Laboratory data

formula, source, unit-cell volume [Å³]
"Cs3Bi2Br9 (trigonal (I), P-3m1, Z = 1, 300 K, powder XRD)", experimental, 542.1